- cubic In$_{3}$Sb$_{5}$O$_{12}$ (I-43m): DFT-r2SCAN bulk modulus 80 GPa
- hexagonal LiBaAs (P-6m2), Eu substitutional on Li, in the growth that favours it most: r2SCAN+rVV10 with HSE06 band edges (remark: further charges may be stable) formation energy with Fermi level in mid gap 1.04 eV
- melt-quenched amorphous Si$_{49}$C$_{23}$N$_{19}$H$_{9}$ (at.%, density 2.643 g/cm³): r2SCAN+rVV10 (remark: a learned potential made the glass) electronic dielectric constant 7.64, static dielectric constant 12.5
- trigonal MnCoGe (P3m1): DFT-r2SCAN states at the Fermi level 0.35 per eV per atom
- K2Mg(CO3)2·4H2O (P21/c): r2SCAN+rVV10 nearest neighbours (H–O) 0.98 Å, nearest neighbours (C–O) 1.28 Å, nearest neighbours (Mg–O) 2.05 Å, nearest neighbours (K–O) 2.68 Å
- Nb4BTe5 (C2/m): DFT-r2SCAN permittivity at 633 nm (ε1) 8.1, permittivity at 633 nm (ε2) 13
- orthorhombic MgTa$_{3}$Ru$_{4}$ (Pmmm): DFT-r2SCAN calculated band gap 0.0 eV
- monoclinic PbCu$_{2}$O$_{2}$ (C2/c): r2SCANh calculated band gap 1.6 eV [experiment: band gap 1.7 eV (powder, optical measurement)]
- FeRuP4 (P2/m), electrons: HSE06 + SOC Seebeck coefficient at 300 K (doping 1e+18 per cm³) -529 μV/K, Seebeck coefficient at 300 K (doping 1e+19 per cm³) -333 μV/K, Seebeck coefficient at 300 K (doping 1e+20 per cm³) -152 μV/K, Seebeck coefficient at 300 K (doping 1e+21 per cm³) -45 μV/K
- Cs2Mg(SCN)4·2H2O (C2/c): r2SCAN+rVV10 mean Bader basin volume (S) 29.9 Å³
- orthorhombic MnAlGe (Amm2): DFT-r2SCAN states at the Fermi level per eV per atom of its element (Mn 3d) 0.30, states at the Fermi level per eV per atom of its element (Al 3p) 0.14, states at the Fermi level per eV per atom of its element (Ge 4s) 0.051, states at the Fermi level per eV per atom of its element (Ge 4p) 0.23
- tetragonal Ti$_{3}$Co$_{2}$Ir (P4/mmm): DFT-r2SCAN states at the Fermi level per eV per atom of its element (Ti 3d) 0.93, states at the Fermi level per eV per atom of its element (Co 3d) 0.22, states at the Fermi level per eV per atom of its element (Ir 5d) 0.20
- triclinic C$_{18}$H$_{30}$N$_{4}$S$_{2}$ (P-1): r2SCAN+rVV10 calculated band gap 3.9 eV
- InP(110)/orthorhombic BaTiO$_{3}$(010) heterojunction: r2SCAN+rVV10 with HSE06 band edges valence offset (film less substrate) 3.05 eV, conduction offset (film less substrate) 0.92 eV
- tetragonal YCuMnGe$_{2}$ (I-4m2), -1.5% uniaxial strain along [110]: DFT-HSE06 volume 18 Å³ per atom
- Li2Cu2MgSi4O12 (P-1): r2SCAN+U strongest infrared line 939 cm⁻¹, strength of the strongest infrared line 2147 km/mol per formula unit, strength per volume of all the infrared lines 67.74 km/mol per Å³, share of the strongest infrared line in the strength of all 15 %, highest vibration at Γ, without the longitudinal shift 1052 cm⁻¹